- wolframite-type magnesium wolframate: r²SCAN0 bulk modulus 158 GPa; vs experiment: bulk modulus 160 GPa (wolframite, powder, high-pressure x-ray diffraction)
- Sc2CdS4 in Fd-3m: r²SCAN calculated widest gap near the Fermi level 1.365 eV, calculated gap between filled and empty levels 1.365 eV; vs experiment: optical gap 2.3 eV (spinel, optical absorption)
- Ti8Sn2C3N3 in P-3m1, no. 164: r²SCAN calculated band gap with spin-orbit coupling 0.00 eV
- Ni3GaGe4Si in Imm2, no. 44: revTPSS volume 14.6 Å³ per atom
- Cu3GeO4 in Pmn21: r²SCAN+U formation energy -1.05 eV per atom
- Eu2PtSi3 in P6/mmm: r²SCAN states at Fermi level with spin-orbit coupling 1.10 per eV per atom
- Ge27Sb33S40 glass (at.%): r²SCAN+rVV10 (remark: a learned potential made the glass) density 4.386 g/cm³, Young's modulus 27.477 GPa, mean coordination 2.897, mean bond length 2.517 Å, formation energy -0.089 eV/atom
- LaNiRhGa in R3m, no. 160: r²SCAN volume 19.2 Å³ per atom
- Mg4Pt2AlSi in P-6m2, no. 187: r²SCAN mean interband ε2 from 800 to 2500 nm 15
- GaAl4Sb5 in I-4: HSE calculated band gap 1.67 eV; vs experiment: Al0.8Ga0.2Sb (alloy, F-43m): band gap 1.49 eV (300 K, cast ingot, p-type 8.6e17 to 2.8e18 cm-3, optical)
- Sc5As4Se in Immm: r²SCAN density of states within about 0.2 eV of the Fermi level 0.206 states/eV per atom
- Ca2GdBiO6 in R3, no. 146: r²SCAN field gradient Vzz (Gd) 6.22 ×10²¹ V/m², field gradient's asymmetry (Gd) 0.00, quadrupole coupling size (Gd) 191 MHz, highest NQR line (Gd) 95.6 MHz, field gradient Vzz (Bi) 2.31 ×10²¹ V/m², field gradient's asymmetry (Bi) 0.00
- Na4Ce3NpS8 in R-3m, no. 166: HSE calculated band gap 1.94 eV
- BaMg9Pt2 in I4_1/amd, no. 141: r²SCAN states at the Fermi level per eV per atom of its element (Ba 5d) 1.47, states at the Fermi level per eV per atom of its element (Pt 5d) 0.22
- Ag14Te in P4/nmm, no. 129: r²SCAN+rVV10 bulk modulus 101 GPa
- YRh2 in Fd-3m: HSE06+D3 lattice constant a 7.363 Å; vs experiment: a = 7.498 Å (MgCu2 type (C15))
- Y3Cu3Sb4 in I-43d, no. 220: r²SCAN + spin-orbit coupling (remark: The undoped crystal's own electrons and holes change the coefficient by 10 μV/K or more up to 10¹⁹ per cm³ at 600 K and up to 10²⁰ at 900 K, and the second set's often at heavier doping and lower temperature too. Those values, of which some even have their sign reversed, hang on the gap, and on giving electrons and holes the same relaxation time. r2SCAN usually makes a gap too narrow. HSE06 gives these bands a gap of 0.51 eV) undoped Seebeck coefficient (300 K) -282 μV/K, undoped Seebeck coefficient (600 K) -152 μV/K, undoped Seebeck coefficient (900 K) -95 μV/K
- monoclinic hafnium(IV) oxide in P2_1/c, no. 14, strontium-on-hafnium substitution neighboring a strontium-on-hafnium substitution (Sr_Hf–Sr_Hf): HSE (remark: the host may rearrange around Sr_Hf–Sr_Hf(-2); the host may rearrange around Sr_Hf(0)) binding energy (positive if they attract) (Sr_Hf(-2) + Sr_Hf(0) → Sr_Hf–Sr_Hf(-2)) 1.25 eV
- SrCaCu(PO4)2 in P-1, no. 2, (010)-oriented surface, top layer O (out of SrO), then PO (out of CaPO2), O, CaO (out of CaPO2), O, Sr (out of SrO) and Cu: r²SCAN filled surface states above valence top 1.28 eV, tensile surface stress averaged over directions 0.0 N/m
- Ta2MnB2 in Immm, no. 71: r²SCAN + spin-orbit coupling orbital moments (spins along b, Ta) -0.007 μB, orbital moments (spins along b, Mn) 0.055 μB, orbital moments (spins along c, Ta) -0.004 μB
- cubic Laves phase NdIr2: r²SCAN formation energy -0.78 eV per atom; vs experiment: formation enthalpy -202.8 kJ/mol (powder, direct synthesis calorimetry)
- Sc6BiSb2S3 in C2/m, no. 12: HSE density of states within about 0.4 eV of the Fermi level 0.369 states/eV per atom, highest zone-centre vibration of the computed cell 301.8 cm⁻¹, energy of mixing from Sc2BiS and Sc2SbS in the R-3m structure 1.266 meV/atom
- CaNi in P6_3/mmc, no. 194: r²SCAN+rVV10 log moment slope with log volume 7.31, hydrostatic bulk modulus 33.2 GPa
- (SiO2)0.844(Al2O3)0.087(Na2O)0.069 glass: r²SCAN+rVV10 (remark: a learned potential made the glass; the cells have voids) electronic dielectric constant 2.15, static dielectric constant 4.87
- Au6Zn2Al in C2/m, no. 12: r²SCAN (remark: metallic, and in good metals electrons carry most of the heat) bulk over shear modulus 4.64, longitudinal sound speed 3.31 km/s, transverse sound speed 1.35 km/s, mean sound speed 1.53 km/s, Debye temperature 179 K, minimum lattice thermal conductivity 0.52 W/(m K)
- antifluorite Li2O(111)/orthorhombic CaSc2O4(100) interface: r²SCAN+rVV10 with HSE06 band edges valence offset (film less substrate) -0.703 eV, conduction offset (film less substrate) 0.768 eV
- KCoS2 in R3m, no. 160: HSE lowest optical phonon at the zone centre (negative if imaginary) 114.3 cm⁻¹
- NaNd2OsO6 in P21/c, (010) surface, ending in O over O, from the bulk band edges: HSE (remark: 4f levels left out) surface ionization energy 5.92 eV
- FeCuSb2O6 in R3, no. 146, at the lattice parameters of FeCuBi2O6: HLE17 largest spin moment on one atom 3.884 μB
- SrZn2O3 in Immm, no. 71, lithium-on-strontium substitution (Li_Sr), growth conditions giving the lowest defect formation energy: r²SCAN with HSE06 band edges (remark: further charges may be stable) formation energy with Fermi level in mid gap 0.62 eV
- TlSr2FeO5 in Cmc21: r²SCAN mean spins with what they induce (Fe) 4.84 μB
- MnSbO4 in Pnc2, no. 30: r²SCAN+U magnetic moment 0.00 μB per atom